DFT results

| compound | symmetry | method | orientation-averaged linear thermal expansion coefficient αL(300 K) [ppm/K] | Grüneisen parameter at 300 K | Cp at 300 K [J/(mol K)] | S(298.15 K) [J/(mol K)] | measured |
|---|---|---|---|---|---|---|---|
| Pd | Fm-3m | DFT-LDA | 9.679 | 2.246 | 25.46 | 35.24 | linear thermal expansion coefficient 11.8 10⁻⁶/K (298 K, CRC Handbook value), Grüneisen parameter 2.23 (fcc), heat capacity 25.9 J/(mol K) (273 to 373 K, 99.5% purity), standard entropy 37.6 J/(mol K) (298.15 K, evaluated compilation) |